First-principles data

PBEsol+DMFT gives tetragonal MoMn3Pd12 [P4/mmm] (at a pressure of 6 GPa) a largest long-lived d-shell local moment in the paramagnetic state of 4.082 μ_B and a largest instantaneous d-electron local moment of 4.164 μ_B.
r2SCAN+D3(BJ) predicts that monoclinic C2H12Al2N2 [P21/c] has a hole effective mass (harmonic mean over directions) of 1.729 mₑ.
r2SCAN+rVV10 predicts that glassy ZrAlTiOx (Zr:Al:Ti = 77:12:11) (remark: a learned potential made the glass) has a harmonic heat capacity at 100 K of 0.183 J/g·K, a harmonic heat capacity at 150 K of 0.295 J/g·K, a harmonic heat capacity at 200 K of 0.383 J/g·K, a harmonic heat capacity at 250 K of 0.448 J/g·K, a harmonic heat capacity at 300 K of 0.496 J/g·K and a harmonic heat capacity at 400 K of 0.558 J/g·K.
rMS-RPBEl gives the (100) surface plane of tetragonal MgHf2Ni2 [P4/mbm] (3.6 Å thick layer) (remark: doubtful: it includes the strain energy of another functional's geometry) a specific surface energy of 1.90 J m⁻².
r2SCAN+U gives Cs2NaUOF5 [I4mm] a ΔH_f of -3.32 eV/atom.
GFN1-xTB (tight binding) predicts that hexagonal boron nitride [P-6m2] (remark: without LO-TO splitting) has a highest-frequency Γ mode without LO–TO splitting of 1255 cm⁻¹. Measurements on BN (hexagonal, AA' stacking, P63/mmc) find a highest zone-centre phonon of 1366 cm⁻¹ (Raman spectroscopy).
r2SCAN gives orthorhombic NiSn [Cmcm] a compression modulus of 124 GPa.
r2SCAN predicts that tetragonal Sr2Pd3GaAl4 [P-4m2] has a density of states at the Fermi energy of 0.57 per eV per atom.
HSE06 predicts that orthorhombic PbZn3Se3Te [Pmm2] has a ΔH_f of -0.64 eV/atom.
PBEsol gives orthorhombic NiCo2Si2 [Pmma] a density ρ of 6.876 g/cm^3, a mean nearest-neighbor separation of 2.301 Å, a unit-cell edge length a of 4.799 Å, a b lattice parameter of 3.675 Å, a cell length c of 6.374 Å and a mean first-shell distance ⟨R⟩ for the Si site of 2.373 Å.
r2SCAN gives tetragonal Sc2Ni6P5 [I4/mmm] a density of states at the Fermi energy of 0.44 per eV per atom.
r2SCAN+rVV10 predicts that triclinic SbI3Br2Cl6 [P-1] has an electron effective mass for density of states calculations of 3.9 mₑ, an electron effective density of states (Nc) at 300 K of 1.9e+20 cm^-3, a spacing of the two lowest CBs of 0.53 eV, an effective mass (holes) of 3.0 mₑ, a hole density-of-states effective mass of 5.5 mₑ and an effective valence band density of states (300 K) of 3.3e+20 cm^-3.